Simulation summary

DFT (r2SCAN) run on Cd₂SnGeP₄ (space group I4̄, no. 82) finished: wavenumber shift per unit pressure of the highest-lying mode = 7.5 cm-1/GPa, Grüneisen constant of the highest-frequency vibration = 1.41, lowest Grüneisen parameter among modes from 50 cm-1 upward = -1.3, bulk modulus (K) = 69 GPa
DFT (r2SCAN) run on perovskite LaLuO₃ finished: wavenumber shift per unit pressure of the highest-lying mode = 5.7 cm-1/GPa, Grüneisen constant of the highest-frequency vibration = 1.39, lowest Grüneisen parameter among modes from 50 cm-1 upward = 0.39, bulk modulus (K) = 154 GPa
DFT (r2SCAN) run on Hf6Pd7Al16 (space group Fm-3m) finished: wavenumber shift per unit pressure of the highest-lying mode = 4.1 cm-1/GPa, Grüneisen constant of the highest-frequency vibration = 1.51, lowest Grüneisen parameter among modes from 50 cm-1 upward = 1.2, bulk modulus (K) = 143 GPa
DFT (r2SCAN) run on BaRh(PO₄)₂ (space group C2/m, no. 12) finished: wavenumber shift per unit pressure of the highest-lying mode = 4.2 cm-1/GPa, Grüneisen constant of the highest-frequency vibration = 0.23, lowest Grüneisen parameter among modes from 50 cm-1 upward = -0.03, bulk modulus (K) = 63 GPa
DFT (r2SCAN) run on Ce₂N₂Se (space group P3̄m1, no. 164) finished: wavenumber shift per unit pressure of the highest-lying mode = 1.2 cm-1/GPa, Grüneisen constant of the highest-frequency vibration = 0.28, lowest Grüneisen parameter among modes from 50 cm-1 upward = 0.28, bulk modulus (K) = 113 GPa
DFT (r2SCAN) run on filled skutterudite SrFe₄Sb₁₂ finished: wavenumber shift per unit pressure of the highest-lying mode = 7.1 cm-1/GPa, Grüneisen constant of the highest-frequency vibration = 1.98, lowest Grüneisen parameter among modes from 50 cm-1 upward = -2.3, bulk modulus (K) = 72 GPa; vs experiment: bulk modulus = 91 GPa (filled skutterudite, 300 K, high-pressure synchrotron powder XRD)
DFT (r2SCAN) run on RhPSe (space group P2₁3, no. 198) finished: wavenumber shift per unit pressure of the highest-lying mode = 2.9 cm-1/GPa, Grüneisen constant of the highest-frequency vibration = 1.17, lowest Grüneisen parameter among modes from 50 cm-1 upward = 0.9, bulk modulus (K) = 159 GPa
DFT (r2SCAN) run on rutile TiO₂ (space group P4₂/mnm, no. 136) finished: wavenumber shift per unit pressure of the highest-lying mode = 5.3 cm-1/GPa, Grüneisen constant of the highest-frequency vibration = 1.50, lowest Grüneisen parameter among modes from 50 cm-1 upward = -5.0, bulk modulus (K) = 230 GPa; vs experiment: bulk modulus = 206 GPa (rutile)
DFT (r2SCAN) run on Bi₂Ge₃O₉ (space group P6₃/m, no. 176) finished: wavenumber shift per unit pressure of the highest-lying mode = 4.5 cm-1/GPa, Grüneisen constant of the highest-frequency vibration = 0.25, lowest Grüneisen parameter among modes from 50 cm-1 upward = -1.6, bulk modulus (K) = 50 GPa
DFT (r2SCAN) run on L12 HfAl3 (space group Pm-3m) finished: wavenumber shift per unit pressure of the highest-lying mode = 5.0 cm-1/GPa, Grüneisen constant of the highest-frequency vibration = 1.73, lowest Grüneisen parameter among modes from 50 cm-1 upward = 1.53, bulk modulus (K) = 113 GPa